Calculated properties

ordered Mg0.5Zn0.5Pt3 [Fm-3m] by DFT (LDA) -> G_Hill 93.58 GPa, VRH Young's modulus 249.2 GPa, C11 327.4 GPa, C12 206.0 GPa, C44 125.2 GPa, VRH Poisson's ratio 0.332
rhombohedral perovskite LaAlO3 by DFT-r2SCAN -> mean on-site force constant Φ_ii of La 196 N/m, mean on-site force constant Φ_ii of Al 318 N/m, mean on-site force constant Φ_ii of O 206 N/m
KAgS [Pnma] by r2SCAN+rVV10 -> hole effective mass along b 0.40 m_0, hole eff. mass (c direction) 7.6 m_0
VFe2Pt3 [P4/mmm] by DFT-r2SCAN -> magnitude of the V spin magnetic moment with spin-orbit coupling 0.00 Bohr magnetons, magnitude of the Fe spin magnetic moment with spin-orbit coupling 3.28 Bohr magnetons, total spin magnetic moment with spin-orbit coupling 0.00 μB per formula unit
kermesite (Sb2OS2) by HSE06+SOC -> intrinsic Seebeck coefficient at 900 K with DOS scattering -866 μV K⁻¹
Sc3Ru3BP2 [P-62m] by TM -> density of states N(E) averaged over approximately E_F ± 0.2 eV 0.210 states/eV per atom
La2PNSe4 [Cmme] by r2SCAN+rVV10 (remark: the magnetic order is undecided) -> total magnetic moment per atom 0.03 μB/atom
ε-Ag3Sn [Pmmn], +1.5% uniaxial strain along [010], other dimensions held by rev-vdW-DF2 -> theoretical band gap 0.00 eV [measured: unstrained Ag3Sn (Pmmn): band gap 0 eV (a metal, no gap)]
TlTbSe2 [R-3m] by r2SCAN+rVV10 and r2SCAN -> ν of the strongest IR band 126 cm⁻¹, integrated intensity of the strongest infrared absorption band 667 km/mol, total IR intensity 1007 km/mol, highest infrared-active longitudinal optical mode frequency 199 cm⁻¹
SrGe3Si4 [P-3m1] by DFT-r2SCAN -> bulk modulus B 72 GPa
Ba2Al3Si2 [C2/m] by DFT-r2SCAN -> unscreened Drude plasma energy 2.98 eV, minimum Drude plasma frequency over polarization directions 2.38 eV, lowest-energy plasmon 11.38 eV, α_s (opaque sample) 54 %, daylight transmittance of a 10 nm film 26 %, width of the hyperbolic region 0.00 eV
I4/mmm Y2BiO2(103)/P42/mnm IrO2(110) interface by r2SCAN+rVV10 -> work of separation (WoS) 2.35 J/m2, minimum interfacial distance 2.04 Å, contact potential -2.15 eV
NaNiH3 [Pm-3m] by DFT-HSE06 -> theoretical band gap 2.17 eV
KCaPrCl6 [P-31c] by r2SCAN+rVV10 -> electric field gradient V_zz at K 0.38 ×10²¹ V/m², electric field gradient asymmetry η at the potassium nucleus 0.00, unsigned quadrupole coupling constant (QCC) of K 0.560 MHz, highest-frequency K NQR line 0.280 MHz, electric field gradient V_zz at Ca 0.33 ×10²¹ V/m², electric field gradient asymmetry η at the calcium nucleus 0.00
Hf3Ti3Ru8Sn2 [Pm-3m] by r2SCAN+rVV10 -> bulk modulus B 225 GPa
Pd6InSn [Fm-3m] by DFT-PBEsol -> lowest zone-center optical phonon frequency (negative if imaginary) 49.85 cm⁻¹, dimensionless electron–phonon coupling λ_el-ph 0.279, electron mean free path at room temperature 8.161 nm
Cu3TaTe4 [P-43m], F_Te defect, in the growth that favours it most by r2SCAN+rVV10 with HSE06 band edges (remark: further charges may be stable) -> formation energy (E_F = E_g/2) 2.28 eV
Mg4RhAu [C2/m] by DFT-r2SCAN -> DOS at E_F with SOC 0.30 per eV per atom
Li4BaN2 [I41/amd] by r2SCAN shifted to the HSE06 gap -> zero-frequency electronic refractive index 2.39, ε_∞ 5.72, refractive index at 589 nm 2.82, static electronic birefringence 0.185, 589 nm birefringence 0.592, energy at which direct absorption first reaches 1 per micrometre 2.03 eV
Ruddlesden–Popper Sr3Ir2O7 [C2/c] by DFT-r2SCAN -> max. atomic moment 0.35 Bohr magnetons, μ_0M 0.00 T, min(E_non-FM) − E_FM -4 meV per magnetic atom [measured: ordered moment 0.36 μB (monoclinic bilayer Ruddlesden-Popper, single crystal, for Ir, neutron diffraction)]
C4H4O4N2 [P21/c] by r2SCAN+rVV10 -> formation energy from the elements -0.09 eV atom⁻¹
LaGeF [Cmcm] by DFT-r2SCAN -> C44 66.8 GPa, C55 59.7 GPa, C66 49.6 GPa
Ag2GeTe3 [Cmc21], (100) surface, ending in AgTe over GeTe by r2SCAN+rVV10 -> isotropic part of the surface stress tensor (positive for tension) -0.2 N/m
CuIr2O6 [P42/mnm], (101) slab, O termination above O and Ir by DFT-r2SCAN -> WF 7.04 eV